First-principles data

| Compound | Symmetry | System | Functional | Result | experimental value |
|---|---|---|---|---|---|
| CaBiO3 | P21/c | (10-2) surface | r2SCAN+rVV10 | surface energy 0.97 J/m2 | - |
| LaSbS2Br2 | P21/c | - | r2SCANh | cell volume per atom 29.7 Å^3/atom | volume = 28.48 Å³/atom (diffraction) |
| brownmillerite (Ca2FeAlO5) | - | at 300 K | r2SCAN+U | median free path of the heat carriers 8.8 nm; median group velocity of heat-carrying phonons 3.7 km/s; median lifetime of heat-carrying phonons 2.3 ps | - |
| cubic HgF2 | - | - | DFT (r2SCAN) | cell volume per atom 14.2 Å^3/atom | volume = 14.17 Å³/atom (diffraction) |